Crystal	Space group	Case	Theory	Remark	Result	experiment
hexagonal Ti6CoTe2	P-62m, hexagonal	-	DFT (r2SCAN)	-	shear modulus 69.4 GPa; Young's modulus 177 GPa; Poisson's ratio ν 0.27; mass density 6.44 g/cm3; bulk modulus 129 GPa; elastic anisotropy (universal index) 0.08	-
tetragonal LaVO4	I4_1/amd, tetragonal	+2.25% biaxial strain in the (001) plane, other dimensions held	DFT (r2SCAN)	-	ΔE vs. the undeformed cell 9.520 meV atom⁻¹; average in-plane normal stress (+ tensile, − compressive) 4.468 GPa	-
monoclinic PbCrO4	-	-	RPBE, Reuss's bound, as under hydrostatic pressure	it relaxed far from the starting structure	bulk modulus B 16 GPa	bulk modulus = 57 GPa (powder, 295 K, X-ray diffraction in a diamond cell)
SrSc2O4	C2/m	-	DFT (r2SCAN)	doubtful: it includes the strain energy of another functional's geometry	E_form -3.46 eV/atom	-
monoclinic BiS	C2/m, monoclinic	at 3 GPa	rev-vdW-DF2	-	calculated band-gap energy 0.00 eV	-
Ba2Au3Zn4Bi	P-4m2	-	DFT (r2SCAN)	metallic, and in good metals electrons carry most of the heat	B/G 3.80; compressional wave velocity 2.98 km/s; transverse sound velocity 1.31 km/s; mean acoustic wave velocity 1.48 km/s; T_Debye 153 K; minimal lattice thermal conductivity (k_min) 0.38 W m⁻¹ K⁻¹	-
monoclinic Li2Mg3TiO6	C2/m, monoclinic	-	DFT (r2SCAN)	-	conduction-band effective mass along the [101] axis 1.3 m_0; effective mass of electrons along the crystallographic b axis 2.3 m_0; conduction-band effective mass along the [10−1] axis 7.8 m_0	-
Hf	Im-3m	-	DFT (r2SCAN)	elastically unstable	elastic stiffness C11 66.1 GPa; elastic stiffness C12 120 GPa; elastic stiffness C44 56.5 GPa	-
triclinic In2AlGa3Sb6	P1, triclinic	-	DFT (r2SCAN)	-	harmonic mean of the directional hole effective masses 0.069 m_0	-
tetragonal CuZn2GaTe4	I-42m, tetragonal	-	DFT (r2SCAN)	-	LTC in the direction of easiest heat flow at 300 K from the phonon Boltzmann equation at the r2SCAN level 12.27 W m⁻¹ K⁻¹; r2SCAN isotope effect P = (κ_pure − κ_nat)/κ_nat on the lattice thermal conductivity at 300 K 2.49 %	-
monoclinic Na6Sn2Se7	C2/c, monoclinic	-	r2SCAN+rVV10 shifted to the HSE06 gap	-	calculated optical absorption onset relative to E_g 0.09 eV; direct absorption edge (α = 10 μm⁻¹) 2.99 eV; direct optical absorption coefficient α at λ = 589 nm 0.00 per μm; maximum theoretical PV efficiency for a 0.5-micrometer-thick absorber (direct absorption only) 12.1 %	-
CoNi3Si4	Pm	(100) surface, ending in half a plane of Si over Si and CoNi	DFT (r2SCAN)	-	work function 4.58 eV	-